{"compound": "LaNiAuGe2", "space_group": "P4/nmm", "method": "DFT (r2SCAN)", "(ρλ)_max (worst transport axis) [×10⁻¹⁶ Ω m²]": 27.5}
{"compound": "Cu(111)/LiF(001) (rock salt structure)", "method": "r2SCAN+rVV10", "remark": "this method failed a lab check: a work of adhesion's change between two substrates", "ideal work of separation (W_sep) [J/m^2]": 0.36, "Wad (capped at 2γ_metal) [J/m^2]": 0.36, "Young's contact angle [degrees]": 143}
{"compound": "Hf2Sn", "space_group": "Cmmm", "system": "biaxial ε∥ = +2%, (100) plane", "method": "DFT (PBEsol)", "wavenumber of the lowest-lying optical phonon at the Brillouin zone centre (negative if imaginary) [1/cm]": 81.75}
{"compound": "Heusler YPd2Sn", "method": "r2SCAN+SOC", "calculated band gap Eg [eV]": 0.00, "observed": "band gap = 0 eV (a metal, no gap)"}